Calculated properties

Y5Au2Sn [I4/mcm]; r2SCAN meta-GGA; imaginary dielectric function ε2 (interband only) at 0.5 eV 55; imaginary dielectric function ε2 (interband only) at 0.75 eV 38; imaginary dielectric function ε2 (interband only) at 1 eV 35; imaginary dielectric function ε2 (interband only) at 1.25 eV 27; imaginary dielectric function ε2 (interband only) at 1.5 eV 19; imaginary dielectric function ε2 (interband only) at 2 eV 13
Ba3 Ho4 O9 [R32, No. 155], (0001) facet, outermost layer Ho, subsurface 3 O; r2SCAN meta-GGA; γ_surf 1.41 J/m²
TaSi₂/BeTe(001) contact; r2SCAN with HSE06 band edges (remark: this method failed a lab check: a barrier's change between two contacts on one III–V crystal; this method failed a lab check: a barrier's change between two nitrides or other such compounds on Si or Ge); n-type Schottky barrier 1.79 eV; p-type Schottky barrier 0.62 eV
Bi1 S4 Sr2 [Pbam, No. 55]; r2SCAN+rVV10; bandgap calculated with spin–orbit coupling (SOC) 0.00 eV
YNi3AlB [P6/mmm]; r2SCAN meta-GGA; spectral reflectance R(λ) at 450 nm 36 %; spectral reflectance R(λ) at 550 nm 44 %; spectral reflectance R(λ) at 633 nm 48 %; spectral reflectance R(λ) at 650 nm 50 %
Cd1 Mg2 Se4 Zn1 [P4̄2m, No. 111]; r2SCAN meta-GGA; formation energy per atom -1.12 eV per atom
Nb6 Pt1 Ta5 [Immm, No. 71]; r2SCAN meta-GGA; bulk modulus K 198 GPa
F2 O12 Sr3 Ta4 [R3̄m, No. 166]; r2SCAN meta-GGA; effective mass of holes in the a–b plane 2.0 mₑ
VP (vanadium phosphide) [P6̄m2, No. 187]; GGA-PBEsol; V/N 12.9 A^3/atom; vs measured: VP (P63/mmc): volume 13.62 Å³/atom (diffraction)
a-Si₀.₆₂Al₀.₂La₀.₁₈O₁.₈₁; r2SCAN meta-GGA (remark: a learned potential made the glass); static dielectric constant ε0 8.879
Cl5 Cs2 Nb1 Se1 [I4mm, No. 107], (100) facet, 3.6 Å film; GAM; conduction band minimum below the vacuum level 4.26 eV
alpha-cadmium uranate; HSE06 hybrid DFT; formation energy per atom -2.54 eV per atom